compound	symmetry	case	theory	result	observed
MnS·H2O	Pmmn	-	r2SCAN+rVV10	density 2.81 g/cm³; cohesive energy 3.82 eV/atom	-
HoTiTa3C5	R3m	no spin	PBE	density 11.56 g/cm³; states at Fermi level 0.27 per eV per atom	-
Na3As-type Li3P	-	-	PBEsol	bulk modulus 41 GPa	bulk modulus = 30 GPa (hexagonal Na3As-type, powder, 300 K, XRD pressure-volume data)
Lu2O2Te	P-3m1	-	r2SCAN	density 9.49 g/cm³; energy above competing phases 89 meV/atom; cohesive energy 6.40 eV/atom	-